First-principles data

When ClMn₂O₄P (Pna2₁) is calculated with r2SCAN+U, the mean Bader charge (Mn) is 1.57 e, the mean Bader charge (P) is 3.87 e, the mean Bader charge (O) is -1.56 e and the mean Bader charge (Cl) is -0.76 e.
We ran r2SCAN on FNbO (P1̄) (no spin) and found that its density is 5.46 g/cm³, its cohesive energy is 6.16 eV/atom and its states at Fermi level is 0.354 per eV per atom.
We ran r2SCAN on PdSi (Pm3̄m) (at 3 GPa) and found that its shear modulus (Hill average) is 27.45 GPa, its Young's modulus (Hill average) is 78.34 GPa, its Poisson's ratio (Hill average) is 0.427, its longitudinal speed of sound in a polycrystal is 5.168 km/s, its transverse speed of sound in a polycrystal is 1.842 km/s and its elastic Debye temperature is 259.8 K.
When Sr2Ir4GeAs3 (P-4m2) is calculated with r2SCAN, the quadrupole coupling size (Ge) is 39.2 MHz and the highest NQR line (Ge) is 6.53 MHz.
We ran r2SCAN+rVV10 on Co₂Zn (P3̄m1) and found that its density is 8.90 g/cm³, its cohesive energy is 3.86 eV/atom and its states at Fermi level is 0.567 per eV per atom.
We ran r2SCAN on PdRu₂Sc₃Sn₃ (P6̄2m) and found that its reflectance (450 nm) is 52 %, its reflectance (550 nm) is 46 %, its reflectance (633 nm) is 46 % and its reflectance (650 nm) is 46 %.
We ran r2SCAN on BHf₂Sn (R3̄m) and found that its interband ε2 (3 eV) is 16 and its interband ε2 (5 eV) is 7.2.
When Lu₂O₃ (Cmcm) (-3% biaxial strain in the (010) plane, other dimensions held) is calculated with HSE06, the calculated band gap is 3.91 eV. When unstrained Lu2O3 (Ia-3) is measured, the band gap is 5.5 eV (optical edge).
We ran r2SCAN+SOC on NbTiCN (R3m) (at 7.5 GPa) and found that its density of states within about 0.2 eV of the Fermi level is 0.330 states/eV per atom.
We ran PET-OMAD-S (machine-learned potential) on AgAl₄Ca₂Pd₃ (P4̄m2) and found that its lowest optical phonon at the zone centre (negative if imaginary) is 58.85 cm⁻¹.
When AgAl₄Zn₇ (P3̄m1) is calculated with r2SCAN, the unscreened plasma energy of free electrons is 7.80 eV, the least unscreened plasma energy over polarisations is 6.29 eV, the lowest plasmon is 13.23 eV, the plasmonic quality −ε1/ε2 at 633 nm is 1.9, the sunlight absorbed by an opaque piece is 14 % and the daylight through a 10 nm film is 12 %.
We ran r2SCAN on B₂BaO₁₃S₃ (Pnma) and found that its electron Frohlich coupling is 2.90, its electron polaron binding is 180 meV, its electron polaron mass is 1.1 m_e, its hole Frohlich coupling is 14.0 and its mean longitudinal polar phonon is 60 meV.
We ran r2SCAN on CoIrZr₃ (C2/m) and found that its calculated band gap is 0.00 eV.
When the VN (100)/single-layer WSSe (S side down) contact is calculated with r2SCAN+rVV10, the unrelaxed work of separation is 0.624 J/m², the spacing is 2.858 Å, the work function of the contact is 3.778 eV and the change of vacuum level on adding the sheet is -0.153 eV.
We ran HSE06 on In2GaAlP4 (Pm) (-3% uniaxial strain along [010]) and found that its calculated band gap is 1.62 eV. As measured, unstrained Al0.25Ga0.25In0.5P (alloy, F-43m) has a band gap of 2.25 eV (disordered alloy, at direct-indirect crossover composition).
When P4/mmm MnPt(110) on F-43m GaAs(110), fit 2 is calculated with r2SCAN+rVV10 (remark: this method failed a lab check: work of separation), the work of separation is 1.90 J/m².
We ran r2SCAN on AsCrFeO₃Sr₂ (P4/nmm) (remark: without LO-TO splitting) and found that its top optical phonon is 661 cm⁻¹.
When a carbon–sulfur defect pair (Cᵢ–S_{C}) in 4H-CSi is calculated with HSE06, the net spin moment (charge +1) is 1 μB.
When Hf8C4N (R-3m) is calculated with r2SCAN, the reflectance (450 nm) is 46 %, the reflectance (550 nm) is 43 %, the reflectance (633 nm) is 47 % and the reflectance (650 nm) is 48 %.
We ran r2SCAN + spin-orbit coupling on hole transport in KMo₃Se₃ (P6₃/m) (remark: The undoped crystal's own electrons and holes change the coefficient by 10 μV/K or more up to 10²⁰ per cm³ at 300 K, up to 10²⁰ at 600 K and up to 10²⁰ at 900 K, and the second set's often at heavier doping and lower temperature too. Those values, of which some even have their sign reversed, hang on the overlap, and on giving electrons and holes the same relaxation time. r2SCAN can close a real gap. HSE06 gives these bands no gap) and found that its Seebeck coefficient at 300 K (doping 1e+18 per cm³) is -1 μV/K and its Seebeck coefficient at 300 K (doping 1e+19 per cm³) is 4 μV/K.
We ran r2SCAN+U on FeO₈P₂V (P1) and found that its electrons per atom (filled shells, Fe 3d) is 5.9, its band centre from the valence band top (filled shells, Fe 3d) is -4.90 eV, its electrons per atom (filled shells, V 3d) is 3.0, its band centre from the valence band top (filled shells, V 3d) is -3.79 eV, its electrons per atom (filled shells, P 3p) is 1.0 and its band centre from the valence band top (filled shells, P 3p) is -6.87 eV.
We ran r2SCAN on Hf3Mn2Fe (P4/mmm) and found that its resistivity times mean free path along worst axis is 56.7 ×10⁻¹⁶ Ω m².
When Ge₂Pd₈Te (C2/m) is calculated with r2SCAN, the width of hyperbolic range is 0.00 eV and the mean interband ε2 from 800 to 2500 nm is 37.
When Ca₄N₂Se (Cmcm) is calculated with HSE06, the calculated least direct gap is 1.90 eV and the calculated band gap with spin-orbit coupling is 1.75 eV.